Simulation summary

When CaGaGeH (P3m1) is calculated with PET-OMAD-S (machine-learned potential), the volume is 16.9 Å³/atom. Experiment gives it a volume of 17.90 Å³/atom (diffraction).

When FeOCl·H2O (P21) is calculated with r2SCAN meta-GGA, the volume is 13.9 Å³/atom.

We ran r2SCAN+rVV10 on ThAl (Cmcm) and found that its volume is 26.7 Å³/atom.

When CsCl-type LaZn (Pm-3m) is calculated with PET-MAD-S 1.6 (machine-learned potential), the volume is 26.2 Å³/atom. When LaZn (Pm-3m) is measured, the volume is 26.37 Å³/atom (diffraction).